{"formula": "BaInPbH", "sg": "No. 156", "xc": "HSE", "computed min. direct gap [eV]": 0.20, "computed band gap in the presence of spin-orbit coupling [eV]": 0.00}
{"formula": "AgF", "sg": "P63/mcm", "xc": "HSE", "computed min. direct gap [eV]": 2.07, "computed band gap in the presence of spin-orbit coupling [eV]": 1.64, "experimental value": "AgF (Fm-3m): smallest direct gap = 4.63 eV (single crystal, direct transition at zone centre); AgF (rocksalt, Fm-3m): band gap = 2.8 eV (indirect)"}
{"formula": "NaMn3O6", "sg": "No. 63", "xc": "r2SCAN+U+rVV10", "computed min. direct gap [eV]": 1.50}
{"formula": "ZnNpF6·3H2O", "sg": "C2/c", "xc": "HSE", "computed min. direct gap [eV]": 3.90}
{"formula": "C16H24Br2O8", "sg": "P-1", "xc": "HSE", "computed min. direct gap [eV]": 4.17, "computed band gap in the presence of spin-orbit coupling [eV]": 4.16}
{"formula": "Li2ZnSnO4", "sg": "No. 7", "xc": "HSE", "computed min. direct gap [eV]": 3.69, "computed band gap in the presence of spin-orbit coupling [eV]": 3.69, "computed spin-orbit-corrected direct band-gap energy [eV]": 3.69}
{"formula": "Cs2RbAg3Bi2", "sg": "No. 166", "xc": "r2SCAN+rVV10", "computed min. direct gap [eV]": 1.70, "computed band gap in the presence of spin-orbit coupling [eV]": 1.15}
{"formula": "KLaCdO3", "sg": "No. 11", "xc": "r²SCAN", "computed min. direct gap [eV]": 3.00}
{"formula": "La4Cu3MoO12", "sg": "P21/m", "xc": "HSE", "computed min. direct gap [eV]": 3.00}
{"formula": "orthorhombic cesium lead bromide", "case": "on the r2SCAN+rVV10 structure", "xc": "DD-r2SCANH with spin-orbit coupling", "computed min. direct gap [eV]": 2.33}
{"formula": "Li2TlPuCl8", "sg": "No. 65", "xc": "HSE", "computed min. direct gap [eV]": 1.85}
{"formula": "Y3ScO6", "sg": "No. 148", "xc": "HSE", "computed min. direct gap [eV]": 6.23, "computed band gap in the presence of spin-orbit coupling [eV]": 6.21, "volumetric mass density [g/cm³]": 4.83, "energy relative to competing phases [meV/atom]": -5}
{"formula": "C2H20CuLi2N6O22P6", "sg": "No. 2", "xc": "HSE", "computed min. direct gap [eV]": 4.11}
{"formula": "Tl2Hg3Te4", "sg": "No. 15", "xc": "HSE", "computed min. direct gap [eV]": 1.31, "computed band gap in the presence of spin-orbit coupling [eV]": 1.12, "computed spin-orbit-corrected direct band-gap energy [eV]": 1.12, "experimental value": "optical gap = 0.9 eV (at an unstated temperature)"}
{"formula": "BiSc3O7", "sg": "No. 63", "xc": "HSE", "computed min. direct gap [eV]": 3.53, "volumetric mass density [g/cm³]": 5.77, "energy relative to competing phases [meV/atom]": 153}
{"formula": "Tl2SrNb2O7", "sg": "C2/m", "xc": "HSE", "computed min. direct gap [eV]": 3.38, "computed band gap in the presence of spin-orbit coupling [eV]": 2.46, "computed spin-orbit-corrected direct band-gap energy [eV]": 3.38}
{"formula": "Ca2TaMoO6", "sg": "C2/m", "xc": "HSE", "computed min. direct gap [eV]": 2.63}
{"formula": "YScTiO5", "sg": "No. 55", "xc": "r²SCAN", "computed min. direct gap [eV]": 3.15}
{"formula": "scheelite calcium tungstate", "xc": "HSE", "computed min. direct gap [eV]": 5.83, "computed band gap in the presence of spin-orbit coupling [eV]": 5.79, "volumetric mass density [g/cm³]": 6.05, "energy relative to competing phases [meV/atom]": -115, "experimental value": "density = 6.062 g/cm³ (293 K)"}
{"formula": "K2Ce2MgSe6", "sg": "No. 12", "xc": "HSE", "computed min. direct gap [eV]": 2.05, "computed band gap in the presence of spin-orbit coupling [eV]": 1.82, "computed spin-orbit-corrected direct band-gap energy [eV]": 1.83}
{"formula": "Mg4TeS3", "sg": "No. 31", "xc": "HSE", "computed min. direct gap [eV]": 3.86, "computed band gap in the presence of spin-orbit coupling [eV]": 3.68}
{"formula": "K2LaNpO6", "sg": "No. 225", "xc": "HSE", "computed min. direct gap [eV]": 3.16, "computed band gap in the presence of spin-orbit coupling [eV]": 2.68, "computed spin-orbit-corrected direct band-gap energy [eV]": 2.72}
{"formula": "SrTeS3", "sg": "No. 19", "xc": "HSE", "computed min. direct gap [eV]": 2.41, "computed band gap in the presence of spin-orbit coupling [eV]": 2.01, "computed spin-orbit-corrected direct band-gap energy [eV]": 2.34}
{"formula": "C12H12Br2CdN4O6", "sg": "No. 43", "xc": "HSE", "computed min. direct gap [eV]": 2.87, "computed band gap in the presence of spin-orbit coupling [eV]": 2.83}
{"formula": "RaYAgS3", "sg": "C2/m", "xc": "HSE", "computed min. direct gap [eV]": 2.03, "computed band gap in the presence of spin-orbit coupling [eV]": 1.98, "computed spin-orbit-corrected direct band-gap energy [eV]": 2.02}
{"formula": "magnesium heptaboride", "sg": "No. 74", "xc": "HSE", "computed min. direct gap [eV]": 2.47}
{"formula": "Mn2P2S7", "sg": "No. 5", "xc": "r²SCAN", "computed min. direct gap [eV]": 2.23}
{"formula": "LiPbPuO5", "sg": "C2/c", "xc": "r²SCAN", "computed min. direct gap [eV]": 1.69, "computed band gap in the presence of spin-orbit coupling [eV]": 1.34}
{"formula": "K3TiMn2P3S", "sg": "No. 8", "xc": "HSE", "computed min. direct gap [eV]": 1.64}
{"formula": "LuNb6Cl18", "sg": "No. 148", "xc": "HSE", "computed min. direct gap [eV]": 1.40}
{"formula": "Rb3NaMn2Cl8", "sg": "No. 164", "xc": "HSE", "computed min. direct gap [eV]": 5.32}
{"formula": "VTe4", "sg": "No. 124", "xc": "HSE", "computed min. direct gap [eV]": 0.64}